YNiSi3 (space group Cmmm) by r²SCAN => intraband plasma frequency Ωp 4.2 eV, rms Fermi velocity 0.69 ×10⁶ m/s, total DOS at the Fermi level (both spins) 0.23 per eV per atom, electron–phonon coupling constant λ 0.49, transport electron-phonon coupling constant 0.51, phonon energy ħω where cumulative λtr(ω) reaches λtr/2 18 meV; vs measured: electron–phonon coupling constant 0.43 (orthorhombic Cmmm, single crystal, by McMillan's formula, specific heat and Tc)
silver(II) sulfate (space group #2) by r²SCAN => largest sphere-integrated spin magnetisation 0.44 μ_B
AlPd₂Zn (space group #225) by r²SCAN => absorption cross section per particle volume (C_abs/V) for a small sphere immersed in water, 400 to 700 nm 41 μm²/μm³, absorption cross section per particle volume (C_abs/V) for a small sphere immersed in water, 700 to 1350 nm 1.2 μm²/μm³
Mg₄N₄Zr (space group #2), nitrogen-site oxygen, site 2i at 0.35 0.34 0.49 by HSE => E(+1/0) - E_VBM 2.38 eV, E_CBM - E(+1/0) 0.03 eV
α-tin, n-type carriers by HSE06+SOC => thermoelectric power (TEP) at 900 K with doping of 1e+18 per cubic centimetre -124 uV/K, thermoelectric power (TEP) at 900 K with doping of 1e+19 per cubic centimetre -150 uV/K, thermoelectric power (TEP) at 900 K with doping of 1e+20 per cubic centimetre -161 uV/K
LaMgPt₂Sc₂ (space group #164) by r²SCAN => wavelength of the dip in R(λ) 410 nm, R_min at the reflectivity dip 36 %
CdCr₄MnS₈ (space group #216) by HSE => theoretical band gap 1.97 eV
BMnO₅Y (space group #158) by r2SCAN+U (remark: the magnetic order is undecided) => max. atomic moment 2.74 μ_B, net magnetization 0.00 T, E(lowest non-FM order) − E(FM) -4 meV per magnetic atom
O₆Pt₃Zn (space group #65), oxygen-site chlorine, site 4j at 0 0.15 0.5, in equilibrium with the phases into which the crystal would decompose by r2SCAN with HSE06 band edges (remark: further charges may be stable) => formation energy at the VBM for charge state +1 2.34 eV, formation energy at the VBM for charge state 0 3.48 eV
Ge₃La₂MnPt₄ (space group #115) by r²SCAN => average Bader charge of La 1.65 e, average Bader charge of Mn 0.79 e, average Bader charge of Pt -1.19 e, average Bader charge of Ge 0.22 e
(001)-oriented BiGaTe surface (space group #62) by r2SCAN+rVV10 => surface electron affinity χ from a semilocal functional 4.20 eV, surface ionization energy (IE) calculated with a semilocal XC functional 4.98 eV
Br₆CeNp (space group #12) by r2SCAN+rVV10 => net magnetization 0.00 μB/atom
lead selenide (space group #186) by r2SCAN+rVV10 => G-modulus 20.2 GPa, tensile modulus 50.8 GPa, negative ratio of transverse to axial strain 0.26, ρ 8.03 g/cc, incompressibility K 34.7 GPa, Ranganathan–Ostoja-Starzewski anisotropy index 0.69; vs measured: PbSe (Fm-3m): shear modulus 25.3 GPa (300 K, from measured sound speeds, ultrasonic pulse-echo), density 8.1 g/cm³ (300 K); PbSe (cubic, Fm-3m): bulk modulus 54 GPa (from single-crystal elastic constants); PbSe (rock salt, Fm-3m): Young's modulus 65.2 GPa (ultrasonic sound velocity), Poisson's ratio 0.29 (ultrasonic sound velocity)
Au₂La₆NS (space group #14) by r2SCAN+rVV10 => net magnetization 0.035 T, spin polarization at the Fermi level 9 %
AgTe₂ (space group #58) by r2SCAN+rVV10 => stiffness coefficient c11 76.8 GPa, stiffness coefficient c12 46.8 GPa, stiffness coefficient c13 41.4 GPa, stiffness coefficient c22 73.3 GPa, stiffness coefficient c23 37.0 GPa, stiffness coefficient c33 59.6 GPa
CdCl₆KSb (space group #149) by r2SCAN+rVV10 => effective mass of electrons 1.40 m_e
MgO₁₂W₄ (space group #111) by r2SCAN+U (remark: has imaginary modes) => lowest phonon frequency ω_min (imaginary shown as negative) -163 cm-1
AgIn2AsS2 (space group I-4m2) by HSE06+SOC => a-axis electrical conductivity per relaxation time σ/τ of the undoped material at 600 K 0.0022 ×10¹⁸ per Ω m s, a-axis electrical conductivity per relaxation time σ/τ of the undoped material at 900 K 0.052 ×10¹⁸ per Ω m s, intrinsic σ/τ along c at 600 K 0.0018 ×10¹⁸ per Ω m s, intrinsic σ/τ along c at 900 K 0.042 ×10¹⁸ per Ω m s
Ga₁₅S₁₆Sb (space group #156) by HSE06+D3 => ΔEf -0.65 eV atom⁻¹
a-SnO₂–Al₂O₃–In₂O₃ (62.1 mol% SnO₂, 19.3 mol% Al₂O₃, 18.6 mol% In₂O₃) by r2SCAN+rVV10 (remark: a learned potential made the glass) => minimum thermal conductivity at 300 K (Cahill-Pohl model) 1.0 W/m-K, high-temperature minimum thermal conductivity (Cahill model) 1.2 W/m-K, longitudinal elastic wave speed 5.61 km s⁻¹, shear wave velocity 2.88 km s⁻¹
vanadium digermanide (space group #139) by r²SCAN => stiffness coefficient c11 231 GPa, stiffness coefficient c12 125 GPa, stiffness coefficient c13 74.8 GPa, stiffness coefficient c33 297 GPa, stiffness coefficient c44 153 GPa, stiffness coefficient c66 156 GPa
orthorhombic CuSbS₂(001)/trigonal SrZn₂As₂(0001) heterojunction by r2SCAN+rVV10 with HSE06 band edges => valence band offset (CuSbS₂ relative to SrZn₂As₂) -1.02 eV, conduction band offset (CuSbS₂ relative to SrZn₂As₂) -0.473 eV
GaMgO₄V (space group #91), at 300 K by r2SCAN+U => 50% thermal conductivity accumulation frequency at 100 nm grain size 118 cm-1, 90% thermal conductivity accumulation frequency at 100 nm grain size 257 cm-1
Ir₆Ni₂Ta (space group #12) by r²SCAN => average distance from the Ir site to its 12 nearest neighbors 2.697 Å
BaBe2MnCl8 (space group R-3) by r2SCAN+U => net magnetization 0.42 μB/atom
HgIn₄P₄S (space group #160), n-type carriers by r2SCAN+SOC => thermoelectric power (TEP) at 900 K with doping of 1e+18 per cubic centimetre -326 uV/K, thermoelectric power (TEP) at 900 K with doping of 1e+19 per cubic centimetre -158 uV/K
Ba₄SbSn (space group #141) by r²SCAN => G-modulus 11 GPa, tensile modulus 28 GPa
YSeF (space group P21/m), Eu on Y's site, site 2e at 0.54 0.25 0.37, in the growth that favours it most by r2SCAN with HSE06 band edges => formation energy at the VBM for charge state +1 0.82 eV, formation energy at the VBM for charge state 0 0.55 eV, formation energy at the VBM for charge state -1 1.86 eV
Ag₇In (space group #69) by HSE => theoretical band gap 0.00 eV
Mn₃NbNi₂O₂₄P₆ (space group #1) by r2SCAN+U shifted to the HSE06 gap => theoretical optical absorption onset relative to Eg 0.16 eV, direct-transition absorption onset at α = 10 × 10⁴ cm⁻¹ 3.22 eV, α_dir(589 nm) 0.00 per μm, theoretical maximum power conversion efficiency of a 0.5 μm thick solar cell from direct absorption 6.5 %
K₂Li₂PaTe₄ (space group #12) by r2SCAN+rVV10 => theoretical band gap 0.85 eV
Cl₃LiRb₂ (space group #63) by r2SCAN+rVV10 => V/N 27.3 Å^3/atom